{"compound": "RbCuPdSe5", "space_group": "P2_1/m", "method": "HSE06", "calculated direct gap E_g^dir [eV]": 1.85}
{"compound": "iridium dioxide", "space_group": "P4_2/mnm", "experimental value": "highest zone-centre phonon 752 cm⁻¹ (rutile, Raman scattering)", "method": "PET-OMAD-S (machine-learned potential)", "remark": "without LO-TO splitting", "highest-frequency Γ mode without LO–TO splitting [1/cm]": 774}